{"formula": "CaNi2As2", "sg": "I4/mmm", "xc": "PET-OMAD-S (machine-learned potential)", "lowest zone-center optical phonon frequency (negative if imaginary) [cm-1]": 39.90, "directionally averaged linear coefficient of thermal expansion (CTE) at room temperature [ppm/°C]": 20.64, "thermodynamic Grüneisen parameter γ_th at room temperature": 2.363, "C_p at room temperature [J/(mol K)]": 122.50, "entropy at 298.15 K [J/(mol K)]": 176.20}
{"formula": "hexagonal close-packed technetium (Tc)", "xc": "PET-OMAD-S (machine-learned potential)", "lowest zone-center optical phonon frequency (negative if imaginary) [cm-1]": 129.4, "directionally averaged linear coefficient of thermal expansion (CTE) at room temperature [ppm/°C]": 8.310, "linear thermal expansivity normal to the c-axis at room temperature [ppm/°C]": 8.945, "α_c at room temperature [ppm/°C]": 7.039, "thermodynamic Grüneisen parameter γ_th at room temperature": 2.452, "C_p at room temperature [J/(mol K)]": 24.07, "measured": "linear thermal expansion coefficient 8.06 10⁻⁶/K (hcp), linear thermal expansion coefficient 8.18 10⁻⁶/K (at 293 K), linear thermal expansion coefficient 7.06 10⁻⁶/K (hcp, along c), heat capacity 23.8 J/(mol K) (298 K)"}
{"formula": "AuScF6", "sg": "P-1", "xc": "a learned potential, harmonic, at constant volume, on a structure that the potential relaxed and DFT didn't", "harmonic phonon heat capacity at 298 K calculated with a machine-learned potential [J/(mol K)]": 164.0}
{"formula": "perovskite potassium zinc fluoride (KZnF3)", "xc": "GGA-PBEsol", "directionally averaged linear coefficient of thermal expansion (CTE) at room temperature [ppm/°C]": 15.81, "thermodynamic Grüneisen parameter γ_th at room temperature": 1.366, "C_p at room temperature [J/(mol K)]": 115.15, "entropy at 298.15 K [J/(mol K)]": 150.20, "measured": "linear thermal expansion coefficient 15 10⁻⁶/K (295 K, X-ray diffraction)"}
{"formula": "NiTa3S6", "sg": "P63/mcm", "case": "double counting: fixed, kelvin: 600", "xc": "PBEsol+DMFT at 600 K with a fixed double counting", "smaller of the magnetic-ion shares of the valence and conduction band edge states in DMFT, taken as 0 when no gap exists or a wide band sets it [%]": 0.0, "electronic heat capacity coefficient by DMFT [mJ/(mol K²)]": 37}
{"formula": "D022 TaGa3", "xc": "GGA-PBEsol", "lowest zone-center optical phonon frequency (negative if imaginary) [cm-1]": 84.79, "directionally averaged linear coefficient of thermal expansion (CTE) at room temperature [ppm/°C]": 11.52, "linear thermal expansivity normal to the c-axis at room temperature [ppm/°C]": 11.19, "α_c at room temperature [ppm/°C]": 12.19, "thermodynamic Grüneisen parameter γ_th at room temperature": 1.906, "C_p at room temperature [J/(mol K)]": 97.40}
{"formula": "IrPd", "sg": "P4/mmm", "xc": "PET-OMAD-S (machine-learned potential)", "directionally averaged linear coefficient of thermal expansion (CTE) at room temperature [ppm/°C]": 10.31, "thermodynamic Grüneisen parameter γ_th at room temperature": 3.070, "C_p at room temperature [J/(mol K)]": 48.94, "entropy at 298.15 K [J/(mol K)]": 69.70}
{"formula": "ZnSO4", "sg": "I-4", "xc": "GGA-PBEsol", "lowest zone-center optical phonon frequency (negative if imaginary) [cm-1]": 99.95, "directionally averaged linear coefficient of thermal expansion (CTE) at room temperature [ppm/°C]": 7.361, "thermodynamic Grüneisen parameter γ_th at room temperature": 0.209, "C_p at room temperature [J/(mol K)]": 99.24, "entropy at 298.15 K [J/(mol K)]": 122.34, "measured": "ZnSO4 (Pnma): heat capacity 99.2 J/(mol K) (298 K), standard entropy 110.5 J/(mol K) (298.15 K, evaluated compilation)"}
{"formula": "PdAuCu6", "sg": "Fm-3m", "xc": "GGA-PBEsol", "directionally averaged linear coefficient of thermal expansion (CTE) at room temperature [ppm/°C]": 12.98, "thermodynamic Grüneisen parameter γ_th at room temperature": 2.141, "C_p at room temperature [J/(mol K)]": 195.68, "entropy at 298.15 K [J/(mol K)]": 273.28}
{"formula": "face-centered cubic iridium (Ir)", "xc": "PET-OMAD-S (machine-learned potential)", "directionally averaged linear coefficient of thermal expansion (CTE) at room temperature [ppm/°C]": 6.880, "thermodynamic Grüneisen parameter γ_th at room temperature": 2.817, "C_p at room temperature [J/(mol K)]": 24.30, "entropy at 298.15 K [J/(mol K)]": 34.24, "measured": "linear thermal expansion coefficient 6.4 10⁻⁶/K (298 K), Grüneisen parameter 1.97, heat capacity 24.9 J/(mol K) (fcc, 298 K), standard entropy 36.4 J/(mol K) (fcc, 298 K)"}
{"formula": "ordered TaAs0.25P0.75", "sg": "C2", "xc": "GGA-PBEsol", "directionally averaged linear coefficient of thermal expansion (CTE) at room temperature [ppm/°C]": 5.256, "thermodynamic Grüneisen parameter γ_th at room temperature": 1.442, "C_p at room temperature [J/(mol K)]": 44.26, "entropy at 298.15 K [J/(mol K)]": 51.52}
{"formula": "CrB-type NbB", "sg": "Cmcm", "xc": "r2SCAN, harmonic", "high-to-low edge ratio of the lowest-lying vibrational band gap at the r2SCAN level (1 if no gap opens)": 1.54, "r2SCAN zero-point vibrational energy [meV/atom]": 73.8, "phonon entropy at 298 K calculated with r2SCAN [J/(mol K)]": 31.0, "measured": "standard entropy 8.91 cal/(mol K) (298 K)"}